compound; symmetry; case; theory; remark; result; measured
Rb2(N3)Br; I4/mmm; -; PBEsol; -; calculated E_g^dir 4.37 eV; -
Ba5In4Te4S7; Imm2; -; r²SCAN+rVV10; -; "density ρ 4.94 g/cm³; ΔE vs. competing phases 0 meV per atom; cohesive energy E_c 4.23 eV/atom"; -
NaCrSe2; R-3m; -; r²SCAN+rVV10; the magnetic order is undecided; "highest magnetic moment on any atom 2.96 Bohr magnetons; spontaneous magnetization 0.43 T; ferromagnetic stabilization energy relative to the lowest competing magnetic order 0.1 meV per magnetic atom"; ordered moment = 2.3 μB (for Cr, neutron diffraction), saturation moment per atom = 0.75 μB (single crystal, in a saturating field, 2 K, SQUID magnetometry)
B1 sodium fluoride; -; -3% strain along the [110] axis, no transverse cell relaxation; PBEsol; -; "average nearest-neighbor distance 2.282 angstrom; min. F–1NN distance 2.282 angstrom; largest F–ligand distance in the first coordination shell 2.316 angstrom"; -